Calculated properties

Crystal	Symmetry	System	Method	Remark	Energy of formation [eV/atom]	experimental value
anti-CdI2-type Ti2O	P-3m1	-	r2SCAN	-	-2.0	-
NH$_4$PBr$_4$	P2$_1$, No. 4	-	r2SCAN+D4	-	-0.5	-
211 MAX phase V$_2$AlC	-	-	r2SCAN+rVV10	-	-0.6	formation enthalpy -188 kJ/mol (at 298 K, from a reaction's equilibrium temperature)
NaSbTeO$_6$	P312, No. 149	-	r2SCAN	-	-1.5	-
AgCuS	Cmcm, No. 63	-	PBEsol	-	-0.1	-
NaSnCl$_3$	R3c, No. 161	-	r2SCAN	-	-1.5	-
Mo$_2$RuCu	P4mm, No. 99	-	PBE	doubtful: it includes the strain energy of another functional's geometry	0.2	-
LiBi$_2$OsO$_6$	P2$_1$/c, No. 14	-	r2SCAN	-	-1.4	-
Ta$_2$WCAs	Cmcm, No. 63	-	r2SCAN	-	-0.3	-
Ba$_2$NiCoO$_6$	R-3m, No. 166	-	r2SCAN	-	-1.9	-
NiBi$_6$Br	C2/m, No. 12	spin polarization neglected	r2SCAN+rVV10	-	-0.1	-
Be2NbN3	C2/c	-	r2SCAN	-	-1.1	-
YNiB$_2$	Cmcm, No. 63	-	r2SCAN	-	-0.5	-
TlMnCl3	Pnma	-	r2SCAN+rVV10	-	-1.5	-
Ag2MnSnSe4	Pmn21	-	r2SCAN+rVV10	-	-0.4	-
Hg$_3$BeTe$_2$Cl$_4$	Cm, No. 8	spin polarization neglected	r2SCAN+rVV10	-	-0.9	-
monoclinic KClO$_3$	P2$_1$/m, No. 11	-	vdW-DF3-opt2	-	-0.9	formation enthalpy -402 kJ/mol
LaIr$_2$B$_2$	Fddd, No. 70	-	r2SCAN+rVV10	-	-0.8	-
ordered In$_{0.25}$Ga$_{0.75}$Te	P3m1, No. 156	-	PET-MAD-S 1.6+D3(BJ) (machine-learned potential)	-	-0.4	-
CdZn$_2$Se$_3$	I-4m2, No. 119	-	LDA	-	-0.6	-
La$_2$TiO$_4$	I4/mmm, No. 139	-	r2SCAN	-	-3.3	-
KIBr$_2$Cl$_2$	Fmmm, No. 69	-	r2SCAN+rVV10	-	-0.9	-
CsPbF$_3$	Amm2, No. 38	-	SevenNet-0 (machine-learned potential)	-	-2.5	-
rock-salt HfN	Fm-3m	-	r2SCAN	-	-1.9	formation enthalpy -373.6 kJ/mol, or -1.936 eV/atom (298 K, Kubaschewski thermochemical tables)